Simulation summary

Ru3PtAl4 [R-3m]
functional: r2SCAN meta-GGA
ΔEf: -0.92 eV per atom

Gd3Rh2Tl3 [P-62m]
functional: r2SCAN meta-GGA
ΔEf: -0.58 eV per atom

ScSb [P4/mmm]
functional: OFR2
ΔEf: -0.65 eV per atom
lab value: ScSb (Fm-3m): formation enthalpy = -224 kJ/mol, or -1.161 eV/atom (298 K, direct synthesis calorimetry)

Ga₇C [Cm]
functional: r2SCAN meta-GGA
ΔEf: 0.04 eV per atom

Fe₂SbS₃ [Pm]
functional: r2SCAN meta-GGA
ΔEf: -0.32 eV per atom

LaAlNb₂O₈ [P2]
functional: DFT-LDA
remark: doubtful: it includes the strain energy of another functional's geometry
ΔEf: -3.24 eV per atom

C₈H₈EuNO₉ [P1̄]
functional: r²SCAN+rVV10
ΔEf: -0.91 eV per atom

Y₅NiAg₄ [P4/mmm]
functional: r2SCAN meta-GGA
ΔEf: -0.31 eV per atom

Eu₂Pd₄AsP₃ [Amm2]
functional: HSE06 hybrid DFT
ΔEf: -0.98 eV per atom

CuMn₃I₈ [C2/m]
functional: r²SCAN+U+rVV10
ΔEf: -0.65 eV per atom

Ba₃Ta₄O₁₂ [Im3̄m]
functional: r2SCAN meta-GGA
ΔEf: -3.21 eV per atom

Ba₂CaMg [P4mm]
functional: r2SCAN meta-GGA
ΔEf: -0.02 eV per atom

Sr₄SbNSe [I4mm]
functional: HSE06 hybrid DFT
ΔEf: -1.28 eV per atom

Y₂ScMg [P4/mmm]
functional: r2SCAN meta-GGA
ΔEf: -0.01 eV per atom

Ti3MoCu3 [R3m]
functional: GGA-PBEsol
ΔEf: 0.13 eV per atom

LaCoZnGa₂ [P4/mmm]
functional: r2SCAN meta-GGA
ΔEf: -0.41 eV per atom